Simulation summary

crystal, space group, system, theory, volume [Å³ per atom], lab value
Cs5Mn2S6, #15, -, r²SCAN+rVV10, 33.4, -
KMnAs2O7, #2, -, r²SCAN+U, 14.3, -
BaAg2As2, #123, -, rev-vdW-DF2, 24.3, "BaAg2As2 (I4/mmm): volume 23.02 Å³/atom (295 K, diffraction)"
L12 NiPt3, Pm-3m, -, SevenNet-0 (machine-learned potential), 14.6, -
SrMg3Si2, #12, -, r2SCAN meta-GGA, 22.8, -
K2CaSnS4, I-42m, -, r²SCAN+rVV10, 25.6, -
Y3ScO, Pm-3m, -, DFT (PBEsol), 22.1, -
Ta4Al2CN, #164, -, PET-OMat-S (machine-learned potential), 14.3, -
Sr2ScSbO6, I4/m, +0.8% biaxial strain in the (110) plane, r²SCAN+rVV10, 13.1, -
Pr2ThS5, #62, -, r2SCAN meta-GGA, 24.0, -
InAl2Sb3, Cc, -, r²SCAN+rVV10, 30.8, -
CrB-type manganese monoboride, -, -0.8% equibiaxial strain in (010), PET-OMat-S (machine-learned potential), 8.2, "unstrained MnB (Pnma): volume 8.59 Å³/atom (300 K, diffraction)"
BaAgCd2F8, #2, -, r2SCAN meta-GGA, 15.4, -
SrAg2Sn2, #139, -, r²SCAN+SOC, 25.6, volume 25.58 Å³/atom (diffraction)
CsSCN (cesium thiocyanate), #62, -, rVV10, 25.4, volume 26.31 Å³/atom (diffraction)
YMgCu2, #38, -, r2SCAN meta-GGA, 19.3, -
Hf2ZrIr2CuAl3, #38, -, r2SCAN meta-GGA, 16.8, -
TiPt7, #139, +1% equibiaxial strain in (001), GFN1-xTB (tight binding), 16.9, -
La2Ta2C3, #12, -, PET-OMat-S (machine-learned potential), 17.6, -
LiInHfCl6, P-31c, -, r²SCAN+rVV10, 27.4, -
Mg2Ag3Al, #63, -, r2SCAN meta-GGA, 17.6, -
Cs2PuI6, #225, -, r²SCAN+U, 48.2, -
Ba2Ni, #186, -, r²SCAN+rVV10, 41.5, -
InAl3P4, P-43m, -, r²SCANh, 21.6, -
Mn8Sn, I4/mmm, -, PET-OMat-S (machine-learned potential), 11.9, -
Ga2AlAsSb2, P3m1, -, LAK, 28.5, -
Cs2SrMgBi2, P-4m2, -, HSE06 hybrid DFT, 44.5, -
RhPt, R-3m, -, r2SCAN meta-GGA, 14.5, -
Hf2PtS6, P-3m1, -, rev-vdW-DF2, 20.9, -
In2GaP2As, I-4m2, +1.5% biaxial strain in the (001) plane, PET-MAD-S 1.6+D3(BJ) (machine-learned potential), 24.6, -
SnSeS, #12, -, r²SCAN+rVV10, 25.1, -
Ni2Ga2Pb, #164, -, DFT-LDA, 15.5, -